Measurements on AlP (F-43m) find a formation enthalpy of -166.5 kJ/mol (single crystal, 298 K). r²SCAN+rVV10 predicts that AlP (space group P42/mnm) has a formation energy of -0.7 eV atom⁻¹.
r2SCAN gives Au$_2$SnP$_2$ (space group No. 63) an imaginary part of the dielectric constant due to interband transitions at 3 eV of 10 and an imaginary part of the dielectric constant due to interband transitions at 5 eV of 8.7.
EAM (force field) gives Ti$_3$Cu$_4$ (space group No. 139) (uniaxially strained by +1% along [001], zero transverse strain) (remark: doubtful: it relaxed to a cell whose proportions differ from the given one's by over 8%) a strain energy of 0.581 meV/atom and a tension-positive uniaxial stress of 1.268 GPa.
r2SCAN predicts that Y$_6$NiSe$_5$ (space group No. 12) has a small-sphere absorption in water over the 400–700 nm range of 17 μm²/μm³ and a small-sphere absorption in water over the 700–1350 nm range of 11 μm²/μm³.
r2SCAN gives ScRu$_2$Ge$_2$ (space group No. 139) a small-sphere absorption in water over the 400–700 nm range of 15 μm²/μm³ and a small-sphere absorption in water over the 700–1350 nm range of 7.7 μm²/μm³.
r²SCAN+rVV10 with HSE06 band edges predicts that tellurium on the cadmium site in Cd$_3$Te$_2$Se (space group No. 9) (Wyckoff site 4a, x = 0.0, y = 0.24, z = 0.52) has a double acceptor level (-1/-2) above E$_v$ of 1.39 eV and a double acceptor level (-1/-2) below E$_c$ of 0.08 eV.
r²SCAN+U predicts that KLaPuBr$_6$ (space group No. 163) has a μ_0M_s of 0.19 T.
r²SCAN+U shifted to the HSE06 gap predicts that TiNbO$_4$ (space group No. 14) has a RI at 589 nm (along b) of 2.74, an index of refraction at 32° to the a-axis for a wavelength of 589 nm of 2.74 and a n (λ = 589 nm, E at 56° to c) of 3.76.
r2SCAN predicts that CuBS$_2$ (space group No. 122) has a bulk modulus B$_0$ of 123 GPa.
r²SCAN+U gives CdV$_2$O$_4$ (space group No. 88) a magnetization M of 0.0 μ_B/atom.
r2SCAN predicts that Tb$_2$O$_2$Te (space group No. 139) has a main component V$_{zz}$ of the EFG tensor at O of 0.79 ×10²¹ V/m², a η of the EFG at O of 0.00, an O NQCC (absolute value) of 0.487 MHz and a frequency of the uppermost O NQR line of 0.146 MHz.
r²SCAN shifted to the HSE06 gap predicts that FeAl$_2$S$_4$ (space group No. 121) has a direct absorption onset at α = 1 μm⁻¹ of 3.50 eV, a calculated blueshift of the absorption onset from the bandgap of 0.18 eV, a direct absorption onset at α = 10 μm⁻¹ of 3.90 eV, a direct absorption coefficient at 589 nm of 0.00 per μm and an ideal solar cell efficiency η (thickness L = 0.5 μm, direct absorption) of 0.9 %.
r²SCAN+rVV10 gives TlAsTe$_2$ (space group No. 160) an As–Te nearest-neighbor distance of 2.89 Å and a Tl–Te nearest-neighbor distance of 3.33 Å.
r²SCAN+rVV10 gives CaBeSi$_2$S$_6$ (space group No. 125) a formation energy of -1.2 eV atom⁻¹.
r2SCAN gives Cu$_2$Au$_3$Zn$_4$ (space group No. 71) a ħω_p (intraband, unscreened) of 7.55 eV, a minimum unscreened ħω_p over polarizations of 7.25 eV, a plasmonic quality factor −ε$_1$/ε$_2$ at 633 nm of 2.3, a solar absorptance of an opaque sample of 20 %, a luminous transmittance of a 10 nm thick film of 39 % and a width of the hyperbolic region of 0.00 eV.
r2SCAN predicts that LaAuOS (space group No. 67) (at T = 600 K) has a κ$_L$ along a of 2.1 W m⁻¹ K⁻¹, a κ$_L$ along b of 2.6 W m⁻¹ K⁻¹ and a phonon thermal conductivity parallel to c of 0.92 W m⁻¹ K⁻¹.
r2SCAN predicts that AgPS$_2$ (space group No. 148) (at T = 300 K) has an intragranular κ$_{lat}$ along the a axis (grain size 100 nm) of 0.69 W m⁻¹ K⁻¹, an intragrain lattice thermal conductivity along b for a grain size of 100 nm of 0.69 W m⁻¹ K⁻¹ and a grain-interior phonon thermal conductivity parallel to c at 100 nm grain size of 0.40 W m⁻¹ K⁻¹.
r2SCAN gives Al$_2$Se$_3$ (space group No. 9) a frequency of the strongest Raman-active phonon of 153 cm-1, an area fraction of the most intense Raman line in per cent of 46, a Raman scattering efficiency of the most intense mode of 920 ×10⁻⁹ per cm per sr, a Raman scattering efficiency integrated over the whole spectrum of 2000 ×10⁻⁹ per cm per sr and a Tr(ε$_∞$)/3 of 5.34.
HSE06 gives BiCuNpO$_6$ (space group No. 163) a calculated minimum vertical gap between the valence and conduction bands of 1.57 eV.
When Ni (Fm-3m) is measured, the volume is 10.94 Å³/atom (293 K, diffraction). LDA predicts that hexagonal close-packed Ni has an atomic volume of 10 Å3/atom.
LDA gives AlGa$_2$PAs$_2$ (space group No. 119) ([100] axis strained uniaxially by +3%) a calculated E$_g$^dir of 1.065 eV.
r²SCAN+SOC predicts that TaS2 (space group R-3m) (-1.6% uniaxial strain along [1-100]) has a calculated E$_g$ of 0.0 eV.
r²SCAN+U gives CuSn(BO$_3$)$_2$ (space group No. 2) a Néel point of 4.2 K, a mean-field critical temperature of 6.0 K, a Weiss temperature θ$_W$ of -0.17 K, a bandwidth of spin-wave excitations of 4.6 meV, a maximum spin wave speed c$_{max}$ of 1.3 km/s and a minimum spin-wave velocity of 0.61 km/s.
HSE12s gives TiNi2Cu (space group I-4m2) a density of states N(E) averaged over approximately E$_F$ ± 0.2 eV of 0.270 states/eV per atom and a mean Fermi velocity ⟨v$_F$⟩ of 5.790 10⁵ m/s.